r2SCAN+U predicts that MnAsO4 in P21/c (at 600 K) has a frequency below which heat is carried in 100 nm grains (50%) of 90 cm-1 and a frequency below which heat is carried in 100 nm grains (90%) of 386 cm-1. r2SCAN predicts that tantalum vanadium silicide (Ta₂V₃Si) in R3̄m has a plasma frequency of 3.32 eV, a rms Fermi velocity of 2.68 ×10⁵ m/s, a resistivity times mean free path of 12.8 ×10⁻¹⁶ Ω m², a lowest plasma frequency of 3.28 eV, a highest plasma frequency of 3.39 eV and a resistivity times mean free path along best axis of 12.7 ×10⁻¹⁶ Ω m². r2SCAN predicts that the 119Sn nuclear gamma resonance (NGR) spectrum of Zr-Pd-Sn compound ZrPd₆Sn in P4/mmm has an isomer shift against CaSnO3 or SnO2 (Sn) of 1.72 mm/s, a quadrupole splitting (Sn) of -0.07 mm/s, a field gradient Vzz (Sn) of 0.88 ×10²¹ V/m² and a field gradient's asymmetry (Sn) of 0.00. PBEsol predicts that potassium silver titanium sulfide (K₂Ag₂TiS₄) in C222 has a volume of 24.2 Å³/atom. r2SCAN gives the Ni-Ti-Sn compound Ni₂TiSn in P6₃/mmc a volume of 14.5 Å³/atom. Measurements on Ni2TiSn (Fm-3m) find a volume of 14.11 Å³/atom (diffraction). HSE06+BSE predicts that Na₄OBrI in I4mm has a binding energy of the lowest direct exciton of 0.634 eV, an energy of the lowest bright exciton of 2.906 eV and a refractive index at 589 nm with excitons of 1.959. rVV10 gives a freestanding sheet of indium chromium sulfide (InCrS₃) in Cmc2₁ (1 ML) a formation energy of -0.62 eV/atom. r2SCAN gives barium chromium sulfide (BaCr₆S₈) in R3̄ a bulk over shear modulus of 1.72, a longitudinal sound speed of 4.98 km/s, a transverse sound speed of 2.85 km/s, a mean sound speed of 3.17 km/s, a Debye temperature of 350 K and a minimum lattice thermal conductivity of 0.82 W/(m K).